r²SCAN+U predicts that Am1 Ba1 Mn2 O5 [P4/mmm] has an absolute value of the spin moment μS at the Mn site (SOC included) of 3.71 μB, an absolute value of the spin moment μS at the Am site (SOC included) of 5.29 μB and a total ms (with SOC) of 5.71 μB per formula unit.
PET-MAD-S 1.6 (machine-learned potential) gives Bi1 Ca1 O6 Ra1 Sc1 [F4̄3m] (remark: without LO-TO splitting) a maximum zone-center phonon frequency (no LO-TO splitting) of 731 cm⁻¹.
r2SCAN meta-GGA predicts that ε-zinc dihydroxide (temp. 300 K) has a third-order force as a percentage of the second-order force for classical thermal displacements of 23, a percentage of the inverse lifetime of heat-carrying phonons due to four-phonon collisions of 14 and a Wigner coherence term as a percentage of total κL of 4.
SevenNet-0 (machine-learned potential) predicts that F6 Rh1 Zn1 [R3̄] (biaxially strained by +0.8% in the (0001) plane) has an energy difference ΔE with respect to the unstrained lattice of 0.145 meV/atom and an average in-plane stress (σxx + σyy)/2 (tensile > 0) of 0.202 GPa.
r²SCAN+rVV10 gives Fm-3m NbN(100) on Fm-3m Rb2O(110), fit 4 a shortest distance across the interface of 1.81 Å and an interface dipole potential of 2.37 eV.
PET-OMat-S (machine-learned potential) gives Fe2 O6 Sb1 Sc1 [R3] (fixed ScSbNi₂O₆ cell) a frequency of the lowest Γ-point optical mode (negative values denote imaginary frequencies) of 146.2 cm⁻¹.
r2SCAN meta-GGA gives Tl2Zn(SO4)2·6H2O [P21/c] a r²SCAN bandgap excluding SOC of 5.13 eV.
r²SCAN+rVV10 gives CsMgScI6 [P312] an atomic volume of 45.8 A^3/atom.
DFT (PBEsol) gives In replacing Cd (site 4 of 5) in Cd5 S1 Te5 Zn1 [P3m1] (on 1 of 15 sublattice sites) (remark: doubtful: the moment doesn't fit the electron count, so bands are partly filled on this k-mesh) a total magnetization of the cell of 0.778 μB and a maximum atom-resolved spin moment of 0.180 μB.
B3PW91 gives zinc blende mercury(II) telluride (remark: doubtful: the run may have ended in a false, metastable or unconverged electronic or spin state) a computed energy band gap of 0.42 eV. When HgTe (F-43m) is measured, the band gap is 0 eV (a semimetal, at an unstated temperature).
HSE06+D3 predicts that Cs3 Cu2 I5 [Pnma] has a computed energy band gap of 3.98 eV. In experiments on Cs3 Cu2 I5 (Pnma), the band gap is 3.8 eV (single crystal).
r²SCAN+rVV10 predicts that Ni3 O4 Sr1 [Cmmm] has a computed energy band gap of 0.00 eV.
r²SCAN+rVV10 gives Sb1 Sn1 Te3 [P2₁/m] a mass per unit volume of 6.36 g/cm3, an energy relative to competing phases of 8 meV/atom, a cohesive energy Ec of 2.90 eV atom⁻¹ and a density of states at the Fermi level of 0.52 per eV per atom.
r²SCAN+rVV10 predicts that S2 Se1 Sr3 [P3̄m1] (temp. 300 K) has an a-axis lattice thermal conductivity of a single 100 nm grain of 5.4 W/mK, a lattice thermal conductivity along the b axis within a single 100 nm grain of 5.4 W/mK and a lattice thermal conductivity κL of an individual 100 nm crystallite along the c axis of 4.6 W/mK.
HSE06 hybrid DFT predicts that a P vacancy in Ba3 P6 Si4 [P2₁/m] (4f site at (0.29, 0.0, 0.18)) has a charge-state transition level (+/0) referenced to the VBM of 1.08 eV and a charge-state transition level (+/0) under the CBM of 0.00 eV.
r²SCAN+rVV10 gives C₁₈H₁₉Br₂FeN₆O₃S₂ [Cc] a frequency of the lowest Γ-point optical mode (negative values denote imaginary frequencies) of 18.42 cm⁻¹.
r2SCAN meta-GGA gives Rh1 Te4 Ti2 [C2/m] a magnetic moment of 0.00 μ_B/atom.
DFT (PBEsol) predicts that Ag1 Bi1 Sr1 [P6̄m2] has a Debye temperature from elastic constants of 177.6 K.
r2SCAN meta-GGA predicts that Al2 As1 In1 P2 [P6₃mc] has a computed minimum direct band gap of 1.543 eV.
PET-OMat-S+D3(BJ) (machine-learned potential) gives Au1 Ga1 Te2 [I4̄2d] a frequency of the lowest Γ-point optical mode (negative values denote imaginary frequencies) of 17.72 cm⁻¹.
HSE06 hybrid DFT gives Mg1 Mo2 O4 [Fd3̄m] (3 GPa) a frequency of the lowest Γ-point optical mode (negative values denote imaginary frequencies) of -719.3 cm⁻¹.
r2SCAN meta-GGA gives Co1 Fe5 [P2/m] an average Bader charge of Fe of 0.04 e and an average Bader charge of Co of -0.20 e.
r2SCAN meta-GGA gives Ga4 Ge1 S7 [Pc] (remark: signs depend on the cell's orientation) a 21 component of the linear electro-optic tensor r of 0.08 pm/V, a 53 component of the linear electro-optic tensor r of 0.07 pm/V, a 11 component of the linear electro-optic tensor r of -0.01 pm/V and a 62 component of the linear electro-optic tensor r of 0.00 pm/V.
r2SCAN meta-GGA gives Ag1 Pd1 Zn4 [C2/m] a Re εr at 633 nm wavelength of -16 and an Im(ε) at 633 nm of 12.